## HfTa2Ge2 in P4/mbm, +2% uniaxial strain along [110], other dimensions held
r²SCAN results
mean density of states in a window of roughly ±0.2 eV centred on EF: 0.248 states/eV per atom
E(ε) − E(0): 6.549 meV per atom
applied uniaxial stress (σ > 0 for tension): 5.915 GPa

## Cd1 K2 O7 P2 in C2/c
r²SCAN results
remark: without LO-TO splitting
highest phonon wavenumber at q = 0 (without LO–TO splitting): 1160 cm^-1

## Ga1 Se1, sheet, bilayer, 180° twist, Se above subsurface Se
HSEsol results
calculated minimum direct band gap: 2.235 eV

## Ni1 Si1 in Pmmn, dilute As solute
r²SCAN results
remark: it replaces Si
enthalpy of solution at saturation: 1.18 eV
solute misfit volume: 4.1 Å³ per solute atom

## As1 P1 Sn1 Zn1 in Cc, at T = 300 K
r²SCAN results
lattice thermal conductivity κL: 22 W/mK
lattice contribution to thermal conductivity in the isotopically pure limit: 23 W/mK
lattice thermal conductivity including grain-boundary scattering (100 nm grains): 6.4 W/mK
phonon thermal diffusivity: 14 mm²/s
volumetric heat capacity at constant volume: 1.60 MJ/(m³ K)
heat-capacity-weighted anharmonic phonon linewidth as a percentage of frequency: 0.84
experiment: As1 P1 Sn1 Zn1 (alloy, I-42d): thermal conductivity = 2.3 W/(m K) (300 K, flash thermal diffusivity)

## a-Y₀.₇Si₀.₃O₁.₆₅/MoS₂ monolayer gate stack
r²SCAN with hybrid band edges results
remark: a learned potential made the glass; this method failed its lab check
electron injection barrier: 3.145 eV
hole injection barrier: 1.318 eV

## zincblende Si₀.₅Ge₀.₅, substitutional B impurity at the Si site neighboring a substitutional C impurity at the Si site (B(Si)–C(Si)), chemically ordered alloy
HSE06 results
remark: B_Si–C_Si(-1) can rearrange into a lower defect; B_Si(-1) can rearrange into a lower defect; C_Si(0) can rearrange into a lower defect
binding energy Eb (positive means attraction) for Fermi energy at the valence band edge: -0.12 eV
binding energy Eb (positive means attraction) for Fermi energy at mid-gap: -0.12 eV
binding energy Eb (positive means attraction) for Fermi energy at the conduction band edge: -0.12 eV
binding energy Eb (positive means attraction) for neutral defects: -0.12 eV

## Zn3GaO4 in I-42m, Al substituting for Ga, 1 in 4
r²SCAN results
length of lattice vector a: 4.588 Å
lattice parameter c: 9.147 Å
average distance from the impurity site to the 4 nearest atoms: 1.795 Å
volume change per atom: -0.762 %

## Fe1 La1 Ru1 Si2 in I4̄m2
HSE06 results
mean density of states in a window of roughly ±0.2 eV centred on EF: 0.277 states/eV per atom
Voigt–Reuss–Hill shear modulus: 84.78 GPa
E_Hill: 205.5 GPa
elastic stiffness coefficient c11: 283.6 GPa
elastic stiffness coefficient c12: 94.76 GPa
elastic stiffness coefficient c13: 56.40 GPa

## Sc2 Te3 in P3̄1c, at T = 600 K
r²SCAN+rVV10 results
median mean free path of heat-carrying phonons: 26 nm
κ-weighted median phonon speed: 2.0 km s⁻¹
median τph (heat carriers): 12 ps

## La3Ir2Pt2Si4 in Immm
r²SCAN results
5d-projected electron count per Pt site in the occupied bands: 8.9
occupied Pt 5d band centre relative to EF: -3.79 eV
3p-projected electron count per Si site in the occupied bands: 2.9
occupied Si 3p band centre relative to EF: -3.54 eV

## Ba3 O9 Pa1 Pu2 in C2/m
r²SCAN results
energy above the hull (EAH): 27 meV per atom
cohesive energy Ec: 6.40 eV per atom
density: 8.15 g/cm^3
ΔHf (incl. SOC): -3.441 eV per atom